Q: What does r²SCAN give for YGa2 [P6/mmm]?
A: The formation energy is -0.77 eV per atom.
As measured, it has a formation enthalpy of -204.3 kJ/mol (powder, high-temperature direct synthesis calorimetry).

Task: estimate the r²SCAN result for Ba3UO6 [P21/c].
Answer: density 6.68 g/cm³, energy above competing phases -40 meV/atom and cohesive energy 6.15 eV/atom

Task: estimate the PBEsol result for MgZnSe2 [R-3m] (+2% (0001) biaxial strain).
Answer: elastic constant C11 89.99 GPa, elastic constant C12 64.12 GPa, elastic constant C13 38.57 GPa, elastic constant C33 121.1 GPa and elastic constant C44 16.32 GPa

Task: estimate the LDA result for galena (lead monosulfide) [Fm-3m] (at a pressure of 1 GPa).
Answer: longitudinal speed of sound in a polycrystal 3.805 km/s, transverse speed of sound in a polycrystal 2.100 km/s and elastic Debye temperature 239.9 K
Experimentally, PbS (Fm-3m) at ambient pressure has a transverse speed of sound of 1900 m/s (300 K, ultrasonic pulse-echo) and a Debye temperature of 228 K. Experimentally, PbS (NaCl type, Fm-3m) at ambient pressure has a longitudinal speed of sound of 3.46 km/s.